Sr2DyRuO6 (P21/c); r2SCAN+rVV10 (remark: 4f moments left out); maximum local magnetic moment 1.60 μB; magnetization 0.00 T; energy of the lowest non-ferromagnetic order relative to the ferromagnetic state -38 meV per magnetic atom [measured: ordered moment 4.92 μB (for Dy, give or take 0.1, at a low temperature, by neutron diffraction, on a powder)]
melilite-type Ba2CuGe2O7; HSE06; maximum local magnetic moment 0.77 μB; magnetization 0.00 T; energy of the lowest non-ferromagnetic order relative to the ferromagnetic state -1 meV per magnetic atom
GeV(BO3)2 (R-3, No. 148); r2SCAN+U; maximum local magnetic moment 2.32 μB; magnetization 0.00 T; energy of the lowest non-ferromagnetic order relative to the ferromagnetic state -4 meV per magnetic atom
Dy2MnPtO6 (P2_1/c, No. 14); r2SCAN+U (remark: 4f moments left out); maximum local magnetic moment 4.08 μB; magnetization 0.00 T; energy of the lowest non-ferromagnetic order relative to the ferromagnetic state -21 meV per magnetic atom
Li7Cu5Mn12O32 (R3); r2SCAN+U; maximum local magnetic moment 2.66 μB; magnetization 0.69 T; absolute spin polarisation at the Fermi level 100 %; energy of the lowest non-ferromagnetic order relative to the ferromagnetic state -26 meV per magnetic atom
Cu2NiO3 (Pmmn); r2SCAN+U+rVV10; maximum local magnetic moment 1.65 μB; magnetization 0.00 T; energy of the lowest non-ferromagnetic order relative to the ferromagnetic state -84 meV per magnetic atom
KBa2Mg2Mn3As5 (P4/nmm); r2SCAN+rVV10; maximum local magnetic moment 3.98 μB; magnetization 0.00 T; energy of the lowest non-ferromagnetic order relative to the ferromagnetic state -411 meV per magnetic atom
Ba6Ga2O (P2_1/c, No. 14); r²SCAN (remark: the magnetic order is undecided); maximum local magnetic moment 0.07 μB; magnetization 0.04 T; absolute spin polarisation at the Fermi level 4 %
FeBSe3 (Pnma, No. 62); r2SCAN+rVV10; maximum local magnetic moment 3.19 μB; magnetization 0.00 T; energy of the lowest non-ferromagnetic order relative to the ferromagnetic state -106 meV per magnetic atom
CsGdF4 (Pnma, No. 62); r²SCAN (remark: the magnetic order is undecided); maximum local magnetic moment 6.85 μB; magnetization 0.82 T; energy of the lowest non-ferromagnetic order relative to the ferromagnetic state 0.0 meV per magnetic atom
TiRu3B2 (Pm); r²SCAN; maximum local magnetic moment 1.44 μB; magnetization 0.06 T; absolute spin polarisation at the Fermi level 18 %; energy of the lowest non-ferromagnetic order relative to the ferromagnetic state 5 meV per magnetic atom
Fe2Al5Ge3 (Pmma, No. 51); r²SCAN; maximum local magnetic moment 1.07 μB; magnetization 0.00 T; absolute spin polarisation at the Fermi level 8 %; energy of the lowest non-ferromagnetic order relative to the ferromagnetic state -517 meV per magnetic atom
YScSb (P4/nmm); r2SCAN+rVV10 (remark: the magnetic order is undecided); maximum local magnetic moment 0.29 μB; magnetization 0.05 T; absolute spin polarisation at the Fermi level 24 %; energy of the lowest non-ferromagnetic order relative to the ferromagnetic state 1 meV per magnetic atom
CrP2N5 (P-1, No. 2); r2SCAN+rVV10; maximum local magnetic moment 3.04 μB; magnetization 0.00 T; energy of the lowest non-ferromagnetic order relative to the ferromagnetic state -32 meV per magnetic atom
NpCoC (P4_2/mmc, No. 131); r²SCAN; maximum local magnetic moment 3.23 μB; magnetization 0.00 T; absolute spin polarisation at the Fermi level 0.00 %; energy of the lowest non-ferromagnetic order relative to the ferromagnetic state -93 meV per magnetic atom
MnNi3Ga (Cmmm, No. 65); r²SCAN; maximum local magnetic moment 3.57 μB; magnetization 0.00 T; absolute spin polarisation at the Fermi level 0.00 %; energy of the lowest non-ferromagnetic order relative to the ferromagnetic state -90 meV per magnetic atom
Fe6CoSi (P4/mmm, No. 123); revTPSS; maximum local magnetic moment 2.42 μB; magnetization 1.96 T; absolute spin polarisation at the Fermi level 19 %
Cd3Re(H2PO3)8·4H2O (P1, No. 1); r²SCAN (remark: the magnetic order is undecided); maximum local magnetic moment 0.55 μB; magnetization 0.02 T; energy of the lowest non-ferromagnetic order relative to the ferromagnetic state 0.0 meV per magnetic atom
Gd3Y5O12 (P1, No. 1); r²SCAN (remark: the magnetic order is undecided); maximum local magnetic moment 6.85 μB; magnetization 0.27 T; energy of the lowest non-ferromagnetic order relative to the ferromagnetic state -2 meV per magnetic atom
CoPdCu2 (P-6m2, No. 187); r²SCAN; maximum local magnetic moment 2.04 μB; magnetization 0.45 T; absolute spin polarisation at the Fermi level 19 %; energy of the lowest non-ferromagnetic order relative to the ferromagnetic state 11 meV per magnetic atom
USnTe4 (Cmc2_1, No. 36); r2SCAN+rVV10; maximum local magnetic moment 2.12 μB
Fe7Ni3 (P4/mmm, No. 123); r²SCAN; maximum local magnetic moment 2.93 μB; magnetization 2.17 T; absolute spin polarisation at the Fermi level 62 %; energy of the lowest non-ferromagnetic order relative to the ferromagnetic state 27 meV per magnetic atom [measured: Fe0.7Ni0.3 (alloy, fcc, Fm-3m): saturation moment per atom 1.16 μB (powder, 5 K, 5 μm single-crystal particles, magnetization curve extrapolation)]
BiMnGaO5 (Pbam, No. 55); r2SCAN+U; maximum local magnetic moment 2.60 μB; magnetization 0.00 T; energy of the lowest non-ferromagnetic order relative to the ferromagnetic state -5 meV per magnetic atom
Ti7Ge (Pmmn, No. 59); r²SCAN (remark: the magnetic order is undecided); maximum local magnetic moment 0.62 μB; magnetization 0.00 T; absolute spin polarisation at the Fermi level 0.00 %